By experiment, one obtains for K2PdF6 (P-3m1, 9 atoms per cell, diffraction) a cell volume V of 132.1 Å³.
By experiment, one obtains for CH4N6 (P21/c, Z = 4, 293 K, diffraction) a cell volume V of 423.2 Å³.
Measurements on SmAl7Au3 (R-3c, hexagonal axes, Z = 6, diffraction) yield a cell volume V of 1179 Å³.
Measurements on UPb3O6 (Pnma, 80 atoms per cell, diffraction) yield a cell volume V of 1391 Å³.
Measurements on TaC (rock-salt, Fm-3m, Z = 4) yield a cell volume V of 87.53 Å³.
By experiment, one obtains for LiZnNbO4 (spinel-type, tetragonal, P4122, 28 atoms per cell, powder) a cell volume V of 310.5 Å³.
By experiment, one obtains for CdH5C3NO4 (R-3, hexagonal axes, Z = 18, 298 K, diffraction) a cell volume V of 2989 Å³.
Measurements on CsCuTeS3 (P213, Z = 4) yield a cell volume V of 755.3 Å³.
Measurements on FeSn (P6/mmm, Z = 3, diffraction) yield a cell volume V of 108.9 Å³.
By experiment, one obtains for PrFe4As12 (Im-3, 34 atoms per cell, X-ray diffraction) a cell volume V of 574.4 Å³.
Measurements on Cs2Mo6S6 (Tl2Mo6Se6 type, P63/m, Z = 1, powder, X-ray diffraction) yield a cell volume V of 328.9 Å³.
By experiment, one obtains for MnO2 (α (hollandite type), I4/m, 24 atoms per cell) a cell volume V of 279.6 Å³.
By experiment, one obtains for NH5ZnC3O2S (P212121, Z = 4, 150 K, diffraction) a cell volume V of 500.6 Å³.
Measurements on Tl2LiFeF6 (cubic elpasolite, Fm-3m, Z = 4, high-pressure form) yield a cell volume V of 577.8 Å³.
Measurements on In2H16C6Se5N2 (C2/c, 124 atoms per cell, 293 K, diffraction) yield a cell volume V of 1627 Å³.
By experiment, one obtains for C5H5ON3 (P-1, Z = 2, 122 K, diffraction) a cell volume V of 269.4 Å³.